Calculated properties

Crystal & Space group & Case & measured & Functional & Remark & Result \\
\hline
Ti2Cr4Al3C3 & C2/c & - & - & r²SCAN & - & minimum Cr–C interatomic distance 1.97 angstrom; minimum Ti–C interatomic distance 2.11 angstrom; minimum Cr–Al interatomic distance 2.69 angstrom \\
cubic GaSb(110)/rhombohedral GeTe(11$\bar{2}$0) stack & - & - & - & r2SCAN+rVV10 & - & work of separation per unit area 0.88 J/m²; d$_{min}$ (film–substrate) 2.72 angstrom; dipole potential step across the interface -0.19 eV \\
Ag$_{3}$NbTe$_{4}$ & P$\bar{4}$3m & - & - & r²SCAN & - & r²SCAN bandgap excluding SOC 1.20 eV \\
Hg$_{2}$P$_{2}$Se$_{6}$ & C2/c & fluorine substitutional on selenium, at (0.21, 0.11, 0.16), Wyckoff 8f & - & r2SCAN+rVV10 with HSE06 band edges & - & (+1/−1) CTL above the VBM 1.38 eV; (+1/−1) CTL below the CBM 0.52 eV \\
ZrZnAl2 & P4/mmm & - & - & r²SCAN & - & ρ × λ (worst axis) 15.7 ×10⁻¹⁶ Ω m² \\
CoCuInBi & Pmc21 & (010) surface, 5.5 Å film & - & HSE06 & doubtful & spin polarization around the Fermi energy 20.94 % \\
ordered Sc$_{0.5}$Al$_{0.5}$N & P$\bar{4}$m2 & P = 8 GPa & - & PBEsol & - & softest optical mode frequency at q = 0 (negative if unstable) 266.0 cm^-1; average lattice thermal conductivity at 300 K 85.61 W m⁻¹ K⁻¹; κ$_{L}$ (⊥ c, 300 K) 102.2 W m⁻¹ K⁻¹; c-axis lattice thermal conductivity at 300 K 52.40 W m⁻¹ K⁻¹; κ$_{l}$,avg (300 K, no isotope scattering) 85.68 W m⁻¹ K⁻¹ \\
TmZrNi$_{8}$As$_{4}$ & Cmmm & - & - & r²SCAN & 4f moments left out & magnetic moment per atom 0.00 μB per atom \\
NiSiP$_{2}$ & P$\bar{4}$m2 & - & - & PET-OMat-S (machine-learned potential) & - & softest optical mode frequency at q = 0 (negative if unstable) 122.0 cm^-1 \\
NaTbSi$_{2}$O$_{6}$ & P$\bar{1}$ & - & - & r²SCAN & - & conduction-band effective mass 0.57 mₑ \\
cubic Xe(110)/trigonal SiO$_{2}$(01$\bar{1}$1) stack & - & - & - & r2SCAN+rVV10 & - & work of separation per unit area 0.0978 J/m² \\
β-gallium oxide & C2/m & beryllium substitutional on gallium next to a zinc substitutional on gallium & - & HSE06 & the host may rearrange around Be_Ga–Zn_Ga(+1) & association energy for $\mathrm{Be_{Ga}}^{×}$ + $\mathrm{Zn_{Ga}}^{•}$ → ($\mathrm{Be_{Ga}}$-$\mathrm{Zn_{Ga}}$)$^{•}$ (positive = bound) 0.62 eV \\
C12H12N2Te2 & P-1 & -1.5% uniaxial strain along [001] & unstrained C12H12N2Te2 (P-1): volume = 11.63 Å³/atom (93 K, diffraction) & rVV10 & - & V/N 11.2 Å³/atom \\
CoNi$_{4}$ & R$\bar{3}$m & - & - & PBEsol & - & cell parameter a 2.446 angstrom; c-axis lattice parameter 30.06 angstrom \\
Zr2Si on Si(110), with segregated C & - & - & - & r2SCAN with HSE06 band edges & this method failed its lab check & electron Schottky barrier 0.35 eV; hole Schottky barrier 0.77 eV \\
Y$_{8}$C$_{3}$NS$_{4}$ & R$\bar{3}$m & - & - & r²SCAN & - & sulfur 3p occupation number per atom 4.7; occupied S 3p band center relative to the Fermi level -4.57 eV \\
CdAlBiTe & R3m & (11$\bar{2}$0)-oriented surface & - & r2SCAN+rVV10 & - & surface electron affinity χ from a semilocal functional 4.12 eV; surface IE (semilocal DFT) 4.78 eV \\
hexagonal Zr$_{3}$Al$_{3}$C$_{5}$(0001) on a tetragonal Ga$_{2}$AsP(100) [zincblende (110)] substrate & - & - & - & r2SCAN+rVV10 with HSE06 band edges & this method failed a lab check: a barrier's change between two metals on one substrate & electron Schottky barrier 1.39 eV; hole Schottky barrier 0.37 eV \\
Te$_{5}$S & C2 & (100)-oriented surface & - & r2SCAN+rVV10 & - & specific surface energy 0.24 J/m² \\
Mg2VO3(PO4) & Cm & - & - & r²SCAN & signs depend on the cell's orientation & linear electro-optic coefficient r$_{11}$ -3.58 pm/V; linear electro-optic coefficient r$_{13}$ 2.16 pm/V; linear electro-optic coefficient r$_{51}$ 1.41 pm/V; linear electro-optic coefficient r$_{31}$ 1.33 pm/V; linear electro-optic coefficient r$_{33}$ 1.30 pm/V; linear electro-optic coefficient r$_{21}$ 1.12 pm/V \\
Y$_{3}$Au$_{2}$Cd$_{3}$ & P$\bar{6}$2m & - & - & r²SCAN & - & Bader partial charge averaged over Y sites 1.70 e; Bader partial charge averaged over Au sites -1.73 e; Bader partial charge averaged over Cd sites -0.55 e \\
Sr$_{2}$LaGa$_{11}$O$_{20}$ & Cm & - & - & r²SCAN & - & lanthanum 5d occupation number per atom 1.0; occupied La 5d band centre relative to the VBM -2.44 eV; lanthanum 4f occupation number per atom 0.2; occupied La 4f band centre relative to the VBM -1.66 eV; gallium 4s occupation number per atom 0.5; occupied Ga 4s band centre relative to the VBM -5.37 eV \\
Ba$_{2}$YInSe$_{5}$ & Cmc2$_{1}$ & - & - & r2SCAN with spin–orbit coupling & - & undoped Seebeck coefficient at 900 K in the density-of-states scattering model -837 μV K⁻¹ \\
Mg$_{2}$AlSbO$_{6}$ & R3 & - & - & r²SCAN & - & minimum Al–O interatomic distance 1.88 angstrom; minimum Sb–O interatomic distance 1.96 angstrom; minimum Mg–O interatomic distance 2.02 angstrom \\